- Cr2MoSi6 (space group C222, No. 21), electrons: r2SCAN with spin–orbit coupling (remark: The undoped crystal's own electrons and holes change the coefficient by 10 μV/K or more up to 10¹⁹ per cm³ at 600 K and up to 10²⁰ at 900 K, and the second set's often at heavier doping and lower temperature too. Those values, of which some even have their sign reversed, hang on the gap, and on giving electrons and holes the same relaxation time. HSE06 gives these bands a gap of 1.10 eV) 300 K Seebeck coefficient when doped to 1e+18 carriers per cubic centimeter -550 μV/K, 300 K Seebeck coefficient when doped to 1e+19 carriers per cubic centimeter -354 μV/K, 300 K Seebeck coefficient when doped to 1e+20 carriers per cubic centimeter -175 μV/K, 300 K Seebeck coefficient when doped to 1e+21 carriers per cubic centimeter -60 μV/K
- BaMnSn (space group P4/nmm, No. 129): optPBE-vdW enthalpy of formation -0.30 eV/atom
- Zn2GaO2N (space group Cmc21): r2SCAN meta-GGA effective LO phonon energy ħω_LO 72 meV
- columbite nickel(II) niobate: LAK cell volume per atom 11.5 Å^3/atom [expt.: volume = 11.09 Å³/atom (diffraction)]
- AuPS2 (space group Pm, No. 6): HSE06+D3 lowest Γ-point phonon frequency excluding acoustic modes (imaginary reported as negative) 104.7 cm^-1
- Li2CeVO4 (space group I-4m2): r2SCAN+U E_hull 126 meV per atom, density ρ 5.06 g/cm^3
- Ca2Ge3PtZn4 (space group P-4m2, No. 115): r2SCAN meta-GGA average Bader volume of Ca 14.0 Å³, average Bader volume of Pt 24.8 Å³, average Bader volume of Zn 15.6 Å³, average Bader volume of Ge 23.4 Å³
- AgHfO5P (space group C2/c, No. 15): r2SCAN meta-GGA avg. on-site spring constant k of Ag 71 N/m, avg. on-site spring constant k of Hf 352 N/m, avg. on-site spring constant k of P 965 N/m, avg. on-site spring constant k of O 308 N/m